First-principles data

[r2SCAN+rVV10] TiMoTe₃F (P3m1): Mo quadrupolar coupling constant CQ (absolute value) = 3.12 MHz, max. NQR freq. (Mo) = 0.937 MHz, electric field gradient (EFG) Vzz at fluorine nuclei = -5.91 ×10²¹ V/m², asymmetry parameter of the electric field gradient at F = 0.00
[r2SCAN+U] KCrV₂O₇ (P2/c): atomic volume = 12.0 Å^3/atom
[r²SCAN] TiGeF₈ (R3̄): magnetic moment = 0.00 μB per atom
[PBE0] α-Al₂O₃ (R3̄c), F–N defect pair (F_O–N_O) (remark: F_O–N_O(+4) may not be converged; the host may rearrange around F_O–N_O(+4)): charge-state transition level (4+/3+) referenced to the VBM = 0.97 eV
[r2SCAN + spin-orbit coupling] C₁₉H₁₁N₃ (P1̄): spin-orbit-induced spin splitting in the valence band = 0.00 meV, VB spin-splitting coefficient α = 0.00 eV Å, spin splitting of the conduction band = 0.00 meV, k-linear conduction-band spin-splitting coefficient = 0.00 eV Å
[r²SCAN] Sr₂PdAl₇ (P4̄m2): Sr 4d projected DOS at the Fermi level (states/eV per Sr atom) = 0.39, Pd 4d projected DOS at the Fermi level (states/eV per Pd atom) = 0.20, Al 3p projected DOS at the Fermi level (states/eV per Al atom) = 0.28
[r2SCAN+rVV10] Ba₄P (Fdd2): elastic tensor component C11 = 28.2 GPa, elastic tensor component C12 = 4.7 GPa, elastic tensor component C13 = 6.8 GPa, elastic tensor component C22 = 25.1 GPa, elastic tensor component C23 = 10.2 GPa, elastic tensor component C33 = 21.1 GPa
[r²SCAN] SrAu₅ (P6/mmm): mean on-site interatomic force constant (IFC) for Sr = 45 N/m, mean on-site interatomic force constant (IFC) for Au = 102 N/m
[r2SCAN+rVV10] SbBrO2F6 (P2/c): enthalpy of formation = -1.58 eV atom⁻¹
[HSE06 + spin-orbit coupling] SrMg2As2 (P-3m1): undoped electrical conductivity over relaxation time at 900 K = 0.00012 ×10¹⁸ per Ω m s
[HSE06+D3(BJ)] ordered TiBr₂.₅Cl₀.₅ (Amm2) (remark: doubtful: a missing or small moment may come from starting with too little spin, or none): calculated E_gap = 1.54 eV
[PBEsol] In₆P₄AsSb (P3m1): atomic volume = 27.3 Å^3/atom
[MS2] Cs₂MgBr₄ (I4/mmm): calculated E_gap = 4.45 eV
[r2SCANh] beta-pyrochlore RbOs₂O₆: atomic volume = 14.2 Å^3/atom [lab value: volume = 14.34 Å³/atom (2 K, diffraction)]
[r2SCAN+rVV10] Tl₃ErBi₂S₆ (C2/m): enthalpy of formation = -0.92 eV atom⁻¹
[r2SCAN+U] BiNiO₃ (P1̄): √⟨u_a²⟩ of Bi at 298 K = 0.067 Å, square root of the b-axis mean-square displacement of Bi at 298 K = 0.068 Å, u_rms,∥c(Bi, 298 K) = 0.073 Å, √⟨u_a²⟩ of Ni at 298 K = 0.068 Å, square root of the b-axis mean-square displacement of Ni at 298 K = 0.074 Å, u_rms,∥c(Ni, 298 K) = 0.070 Å
[r2SCAN with HSE06's shift] melt-quenched amorphous Si₀.₆₃Mg₀.₂₁B₀.₁₆O₀.₅₆N₀.₇₇ (remark: a learned potential made the glass): calculated optical band gap Eg from the Tauc plot = 5.053 eV, index of refraction (n) for 633 nm light = 1.836
[HSE06] Sr₂CuO₃ (Immm), P-on-Cu substitution (P_Cu), 1 in 5: mean density of states in a window of roughly ±0.4 eV centred on EF = 0.096 states/eV per atom
[r²SCAN] Fe3RuIr12 (P4/mmm): avg. Bader charge (Fe) = 0.91 e, avg. Bader charge (Ru) = 0.42 e, avg. Bader charge (Ir) = -0.26 e
[r²SCAN] Tl₂ZnSnS₄ (I4̄2m): calculated direct gap Eg^dir = 1.11 eV
[r2SCAN + spin-orbit coupling] 2H-GaS: intrinsic electrical conductivity in the a direction divided by the relaxation time at 900 K = 6.6e-05 ×10¹⁸ per Ω m s, undoped electrical conductivity over relaxation time along the c axis at 900 K = 0.00013 ×10¹⁸ per Ω m s
[r2SCAN+rVV10 with HSE06 band edges] R-3m GeSb2Te4(0001) on Pmn21 AgCu2PS4(010): hole barrier from GeSb₂Te₄ into AgCu₂PS₄ = 1.33 eV, electron barrier from AgCu₂PS₄ into GeSb₂Te₄ = -0.941 eV
[r²SCAN] Ba(OH)₂ (P2₁/c): electron mass in a direction 3° away from the perpendicular to the b–c plane = 0.42 m₀, me* along b = 0.45 m₀, electron effective mass at 3° from the c axis = 0.49 m₀
[r2SCAN with HSE06 band edges] monoclinic GaAlO₃, Al vacancy (V_Al): charge-state transition level (2-/3-) referenced to the VBM = 2.77 eV, charge-state transition level (2-/3-) under the CBM = 2.37 eV